{"formula": "PuCs2I4Cl2", "sg": "#12", "xc": "r2SCAN+rVV10 shifted to the HSE06 gap", "refractive index at 40° from [001] at a wavelength of 589 nm": 1.93, "refractive index at 589 nm in a direction 48° from the a axis": 2.04, "RI at 589 nm (along b)": 2.57}
{"formula": "Cu2CdI3Br", "sg": "Cm", "xc": "r2SCAN+rVV10", "ΔHf [eV atom⁻¹]": -0.43}
{"formula": "MoTa3N2", "sg": "#156", "xc": "PBEsol", "electron-phonon resistivity at 300 K [μΩ·cm]": 35.8}
{"formula": "Ni2Li3SbO6", "sg": "#12", "xc": "r2SCAN+U", "bulk modulus B [GPa]": 122}
{"formula": "chromium aluminum carbide (10-10) [P63/mmc] on iridium oxide (100) [P42/mnm]", "xc": "r2SCAN+rVV10", "interface separation energy [J m-2]": 3.02, "closest atomic contact across the interface [angstrom]": 1.79, "interfacial contact potential [eV]": -1.75}
{"formula": "Cd3Pt4Al", "sg": "I4/mmm", "xc": "r2SCAN", "density [g cm⁻³]": 14.52, "average nearest-neighbor distance ⟨dNN⟩ [angstrom]": 2.765, "unit cell dimension a [angstrom]": 4.172, "c [angstrom]": 15.04, "average distance from the Al site to its 12 nearest neighbors [angstrom]": 2.802}
{"formula": "nickel antimonide (0001) [P63/mmc] on yttrium fluorosulfide (0001) [P63/mmc]", "xc": "r2SCAN+rVV10", "closest atomic contact across the interface [angstrom]": 1.92, "dipole potential step across the interface [eV]": -0.12}
{"formula": "NiZrSi", "sg": "#186", "xc": "PBEsol", "V/N [Å³ per atom]": 14.9}
{"formula": "CuRh3La2Si4", "sg": "#115", "xc": "r2SCAN", "Rh–Si nearest-neighbor distance [angstrom]": 2.44, "Cu–Si nearest-neighbor distance [angstrom]": 2.45, "La–Si nearest-neighbor distance [angstrom]": 3.23}
{"formula": "strontium aluminate (SrAl2O4)", "sg": "#4", "case": "geometry optimized with r2SCAN", "xc": "DD-RSH-CAM with spin-orbit coupling", "calculated bandgap energy [eV]": 8.29, "experiment": "band gap 6.5 eV"}
{"formula": "zinc-blende gallium phosphide", "case": "Mg_i diffusion, q = +2", "xc": "r2SCAN", "migration energy for three-dimensional diffusion [eV]": 1.03}
{"formula": "TaNd3O7", "sg": "#20", "xc": "r2SCAN", "hole effective mass along the a axis [m₀]": 1.1, "effective hole mass parallel to b [m₀]": 3.6, "c-axis hole effective mass [m₀]": 4.7}
{"formula": "AlPt6Ba2As", "sg": "#166", "xc": "r2SCAN", "ΔHf [eV atom⁻¹]": -0.83}
{"formula": "ordered Ga0.5Al0.5Sb", "sg": "#160", "case": "for T = 600 K", "xc": "r2SCAN+rVV10", "cubic force at classical thermal amplitudes (% of harmonic)": 24, "percent 4-phonon contribution to τ⁻¹ of heat-carrying phonons": 30, "off-diagonal contribution to lattice thermal conductivity in percent": 0.00}
{"formula": "Ca3SrN2I2", "sg": "#156", "xc": "r2SCAN", "energy separation between the two highest valence bands [eV]": 0.00}
{"formula": "Mg7Ba3Ge4", "sg": "#12", "xc": "r2SCAN", "stiffness coefficient c46 [GPa]": -7.2}
{"formula": "C2HgN2", "sg": "#122", "case": "under an applied pressure of 1 GPa", "xc": "HSE06+D3(BJ)", "min. optical phonon freq. at Γ (imag. as negative) [1/cm]": 40.43}
{"formula": "Be4P2S", "sg": "#137", "xc": "r2SCAN+rVV10", "magnetization M [Bohr magnetons per atom]": 0.00}
{"formula": "GaMg2CuS4", "sg": "#121", "case": "N substitutional on S, defect formation energy minimized over growth conditions", "xc": "r2SCAN with HSE06 band edges", "remark": "further charges may be stable", "defect formation enthalpy with the Fermi energy at midgap [eV]": 1.95}
{"formula": "PtO", "sg": "P42/mmc", "case": "(210) surface", "xc": "r2SCAN", "electron work function [eV]": 5.80}
{"formula": "zinc orthoborate (Zn3(BO3)2)", "sg": "#2", "xc": "r2SCAN", "magnetization M [Bohr magnetons per atom]": 0.00}
{"formula": "a-Ge19Sb17Se64 (at.%)", "xc": "r2SCAN+rVV10", "remark": "a learned potential made the glass; this method failed its lab check; its conductivities tend to be low", "harmonic (Allen-Feldman) thermal conductivity at 600 K [W/m-K]": 0.141}
{"formula": "LaI2Br", "sg": "#63", "xc": "HSE06+D3", "magnetization M [Bohr magnetons per atom]": 0.00}
{"formula": "FeMgSi2O6", "sg": "#15", "case": "(001) facet, top layer O, then O, O and Si", "xc": "r2SCAN+U", "perpendicular relaxation of the outermost oxygen atoms away from the slab's central plane [angstrom]": -0.40}